Computed values

FeCu2Al3 (space group P4/mmm) by DFT-r2SCAN => max. atomic-sphere spin moment ms 0.89 μ_B
Rb2AgBrCl3 (space group Amm2) by r2SCAN+rVV10 => max. atomic-sphere spin moment ms 0.33 μ_B
Ba1 Cu1 F4 (space group I4/mcm) by r2SCAN+U => max. atomic-sphere spin moment ms 0.78 μ_B, total energy of the lowest non-AM ordering minus that of the lowest AM ordering -0.4 meV per magnetic atom
Co6 Mn1 Mo1 (space group Pmm2) by DFT-r2SCAN => max. atomic-sphere spin moment ms 3.32 μ_B
Fe1 Mo2 W1 (space group Cmm2) by DFT-r2SCAN => max. atomic-sphere spin moment ms 2.70 μ_B
antiperovskite Mn₃PdN by DFT-r2SCAN => max. atomic-sphere spin moment ms 3.32 μ_B
Cu1 O5 Se2 (space group P2₁/c) by r2SCAN+U => max. atomic-sphere spin moment ms 0.73 μ_B, total energy of the lowest non-AM ordering minus that of the lowest AM ordering -1.0 meV per magnetic atom; vs measured: Cu1 O5 Se2 (C2/c): ordered moment 0.52 μB (for Cu, at 6 K, by neutron diffraction, on a single crystal)
Cr4V2O9 (space group P-3c1) by r2SCAN+U => max. atomic-sphere spin moment ms 2.41 μ_B, total energy of the lowest non-AM ordering minus that of the lowest AM ordering -2.2 meV per magnetic atom
Gd2 S2 Te1 (space group P-3m1) by r2SCAN+rVV10 => max. atomic-sphere spin moment ms 6.97 μ_B
Li5 O5 Re1 (space group C2/m) by DFT-r2SCAN => max. atomic-sphere spin moment ms 0.79 μ_B
Ir1 La2 Na1 O6 (space group P2₁/c) by DFT-r2SCAN => max. atomic-sphere spin moment ms 0.82 μ_B, total energy of the lowest non-AM ordering minus that of the lowest AM ordering -11 meV per magnetic atom
Co1 Pt5 Rh4 (space group Pmmm) by DFT-r2SCAN => max. atomic-sphere spin moment ms 2.28 μ_B
Co1 Sb1 Sc1 (space group P-62m) by DFT-r2SCAN => max. atomic-sphere spin moment ms 1.31 μ_B
Co2 Fe1 Y2 (space group Immm) by DFT-r2SCAN => max. atomic-sphere spin moment ms 2.78 μ_B
CrWN2 (space group Amm2) by DFT-r2SCAN => max. atomic-sphere spin moment ms 2.84 μ_B
Ba2 O5 Re1 (space group Pnma) by DFT-r2SCAN => max. atomic-sphere spin moment ms 0.32 μ_B, total energy of the lowest non-AM ordering minus that of the lowest AM ordering -8.9 meV per magnetic atom
Co3 Eu2 O8 (space group C2/m) by r2SCAN+U => max. atomic-sphere spin moment ms 5.96 μ_B
Cr3 Ga1 N1 (space group P-4m2) by DFT-r2SCAN => max. atomic-sphere spin moment ms 2.43 μ_B
As3 Co6 Mg1 P1 (space group P-6m2) by DFT-r2SCAN => max. atomic-sphere spin moment ms 0.91 μ_B
Ra3CeInS6 (space group R-3c) by r2SCAN+rVV10 => max. atomic-sphere spin moment ms 0.99 μ_B
Al1 Gd1 Pt1 (space group Pnma) by DFT-r2SCAN => max. atomic-sphere spin moment ms 7.10 μ_B, total energy of the lowest non-AM ordering minus that of the lowest AM ordering -17 meV per magnetic atom
Sr4Cu2WMoO12 (space group P4/m) by r2SCAN+U => max. atomic-sphere spin moment ms 0.73 μ_B
Ce4 O12 Pu3 (space group P-1) by r2SCAN+U => max. atomic-sphere spin moment ms 3.95 μ_B
Cu2 O5 Pt1 (space group C2/c) by r2SCAN+U => max. atomic-sphere spin moment ms 0.87 μ_B, total energy of the lowest non-AM ordering minus that of the lowest AM ordering -51 meV per magnetic atom